beta-Si3N4: theory against experiment

Heat capacity at 300 K: experiment: 100 J/(mol K) (heat capacity, β); 98 J/(mol K) (heat capacity, ceramic, hot-pressed, fully dense); 93.8 J/(mol K) (heat capacity, β) | calculated: r²SCAN 91.7 J/(K mol Si3N4)
Volume: experiment: 10.39 Å³/atom (150 K, diffraction); 10.39 Å³/atom (200 K, diffraction) | calculated: revPBE+D3(BJ) 10.29 Å³/atom; PBEsol+D3 10.48 Å³/atom; r²SCAN 10.4 Å³/atom; PBE0 10.34 Å³/atom; non-SCC DFTB (tight binding) 10.46 Å³/atom; HSE06 10.37 Å³/atom; CHGNet 0.3.0 (machine-learned potential) 10.65 Å³/atom; LDA 10.28 Å³/atom; PW91 10.7 Å³/atom; PBE 10.63 Å³/atom; SevenNet-0+D3(BJ) (machine-learned potential) 10.46 Å³/atom; PET-MAD-S 1.6 (machine-learned potential) 10.39 Å³/atom; PBE+D3 10.54 Å³/atom; PBEsol 10.48 Å³/atom
Longitudinal speed of sound: experiment: 10600 m/s, or 10.6 km/s (β, ceramic, sintered, acicular grains in fine-grained matrix) | calculated: PBE 11.21 km/s; PBEsol 11.21 km/s; non-SCC DFTB (tight binding) 11.99 km/s; PET-OMat-S (machine-learned potential) 11.13 km/s; PET-MAD-S 1.6 (machine-learned potential) 11.18 km/s; r²SCAN 11.59 km/s; CHGNet 0.3.0 (machine-learned potential) 10.04 km/s; PET-OMAD-S (machine-learned potential) 10.94 km/s